## tetragonal Cs$_3$CdBr$_5$ in I4/mcm
r²SCAN+rVV10 results
shear elastic modulus: 7.7 GPa
Young's modulus: 19.3 GPa
Poisson ratio: 0.26
density: 4.31 g/cm^3
K: 13.5 GPa
universal elastic anisotropy index: 0.74

## tetragonal Rh$_2$ZnGa in P4/mmm
r²SCAN results
shear elastic modulus: 94.6 GPa
Young's modulus: 246 GPa
Poisson ratio: 0.30
density: 10.6 g/cm^3
K: 206 GPa
universal elastic anisotropy index: 0.13

## La4Zn2O in I4/mmm
r²SCAN results
shear elastic modulus: 22 GPa
Young's modulus: 60 GPa

## YNi2Si2 in I4/mmm
r²SCAN results
shear elastic modulus: 79 GPa
Young's modulus: 200 GPa

## hexagonal YAuO$_2$ in P6$_3$/mmc
r²SCAN results
shear elastic modulus: 28 GPa
Young's modulus: 78 GPa

## monoclinic Ni$_2$CrSe$_6$ in C2/m
r²SCAN+rVV10 results
shear elastic modulus: 9.2 GPa
Young's modulus: 25.9 GPa
Poisson ratio: 0.41
density: 5.98 g/cm^3
K: 42.1 GPa
universal elastic anisotropy index: 26

## EuK<sub>4</sub>P<sub>2</sub>S<sub>8</sub> in Ibam, #72
r²SCAN+rVV10 results
shear elastic modulus: 15.9 GPa
Young's modulus: 39.7 GPa
Poisson ratio: 0.24
density: 2.74 g/cm^3
K: 25.6 GPa
universal elastic anisotropy index: 0.36

## CsS4SiTm in P212121, #19
r²SCAN+rVV10 results
shear elastic modulus: 15.6 GPa
Young's modulus: 40.0 GPa
Poisson ratio: 0.28
density: 4.20 g/cm^3
K: 29.5 GPa
universal elastic anisotropy index: 1.7
experiment: CsS4SiTm (orthorhombic): density = 4.12 g/cm³ (from X-ray cell)

## monoclinic Y$_6$Te$_2$S in C2/m
r²SCAN+rVV10 results
shear elastic modulus: 36.0 GPa
Young's modulus: 91.0 GPa
Poisson ratio: 0.26
density: 5.57 g/cm^3
K: 63.7 GPa
universal elastic anisotropy index: 1.1

## monoclinic KNaV$_2$O$_6$ in C2/c
r²SCAN results
shear elastic modulus: 21.3 GPa
Young's modulus: 54.1 GPa
Poisson ratio: 0.27
density: 2.91 g/cm^3
K: 37.8 GPa
universal elastic anisotropy index: 0.88

## Pd3PrS4 in Pm-3n, #223
r²SCAN results
shear elastic modulus: 34.9 GPa
Young's modulus: 94.7 GPa
Poisson ratio: 0.36
density: 6.34 g/cm^3
K: 111 GPa
universal elastic anisotropy index: 0.00

## monoclinic Mn$_2$Pd$_3$Sn in C2/m
r²SCAN results
shear elastic modulus: 44.3 GPa
Young's modulus: 120 GPa
Poisson ratio: 0.36
density: 9.56 g/cm^3
K: 137 GPa
universal elastic anisotropy index: 2.8

## monoclinic YMoB$_3$ in P2$_1$/m
r²SCAN results
shear elastic modulus: 162 GPa
Young's modulus: 385 GPa

## rhombohedral Sc$_3$MoRu$_4$ in R-3m
r²SCAN results
shear elastic modulus: 91.1 GPa
Young's modulus: 235 GPa
Poisson ratio: 0.29
density: 8.32 g/cm^3
K: 185 GPa
universal elastic anisotropy index: 0.26

## rhombohedral Ba$_7$Ge(BO$_3$)$_6$ in R-3
r²SCAN results
shear elastic modulus: 30.3 GPa
Young's modulus: 80.0 GPa
Poisson ratio: 0.32
density: 4.96 g/cm^3
K: 71.2 GPa
universal elastic anisotropy index: 0.14

## galaxite (manganese aluminate)
r²SCAN+U results
shear elastic modulus: 84.2 GPa
Young's modulus: 221 GPa
Poisson ratio: 0.31
density: 4.15 g/cm^3
K: 199 GPa
universal elastic anisotropy index: 0.62
experiment: shear modulus = 88.7 GPa (single crystal, Brillouin scattering), density = 4.04 g/cm³ (galaxite, natural mineral), bulk modulus = 200 GPa (single crystal, Brillouin scattering)